Computed values

Within PBEsol, Au4Al in I4/m is found to have an atomic volume of 17 Å^3/atom. In experiments on Au4Al (P213), the volume is 16.59 Å³/atom (diffraction).
Within PBEsol, ordered Cd0.25Zn0.75Te in P-4m2 ((001)-plane biaxial strain: +1.6%) (remark: doubtful) is found to have an ε(0) of 12.